Computed values

According to PBEsol, SrCaSi4 (P-3m1) (remark: doubtful) has a Drude plasma energy (along c) of 2.673 eV. When Sr2ScRuO6 (P21/c) is measured, the ordered moment is 1.97 μB (for Ru, 3 K, neutron powder diffraction). At the r2SCAN level, Sr2ScRuO6 (P21/c) shows a largest atomic moment of 1.54 μB, a magnetisation of 0.00 T and a lead of parallel spins over the best other order of -61 meV per magnetic atom. According to r2SCAN+U, NbVO4 (P2_1/c) has a bulk modulus of 219 GPa. According to r2SCAN+U, K3Ac2PuO6 (C2/m) has an energy above hull of 11 meV/atom and a density of 6.55 g/cm³. At the r2SCAN+U level, LiCo2P3O10 (P2_1/m) shows an electron density of states mass of 16 m_e, an effective density of conduction states at 300 K of 1.6e+21 per cm³, a distance to the next conduction band of its spin of 0.00 eV, a hole mass of 9.5 m_e, a hole density of states mass of 8.9 m_e and an effective density of valence states at 300 K of 6.7e+20 per cm³. At the HSE06 level, Cs3KAu2AsP (Pm) shows a volume of 35.2 Å³/atom. At the r2SCAN+rVV10 level, K2CuNbS4 (Fddd) shows a band centre from the valence band top (filled shells, S 3p) of -2.79 eV. According to r2SCAN+SOC, RbPt2Se3 (R-3m) (remark: The undoped crystal's own electrons and holes change the coefficient by 10 μV/K or more up to 10¹⁹ per cm³ at 900 K, and the second set's often at heavier doping and lower temperature too. Those values, of which some even have their sign reversed, hang on the gap, and on giving electrons and holes the same relaxation time. r2SCAN usually makes a gap too narrow. HSE06 gives these bands a gap of 1.53 eV) has a undoped Seebeck coefficient (600 K) of -593 μV/K and a undoped Seebeck coefficient (900 K) of -447 μV/K. At the rVV10 level, Cu2ZnGeSe4 (I-4) shows a formation energy of -0.33 eV/atom. At the PBE0 level, Ca2Ta2O7 (calcium pyrotantalate) (Fd-3m) shows a calculated least direct gap of 4.61 eV, a density of 6.49 g/cm³ and an energy above competing phases of 15 meV/atom. According to r2SCAN, Sc3Mg2Ir (Cmmm) has a mean Bader basin volume (Sc) of 13.9 Å³, a mean Bader basin volume (Mg) of 20.9 Å³ and a mean Bader basin volume (Ir) of 39.3 Å³. At the r2SCAN level, a (210) slab of La2BeSiO6 (Fm-3m) (remark: may be polar) shows a surface energy of 1.65 J/m2.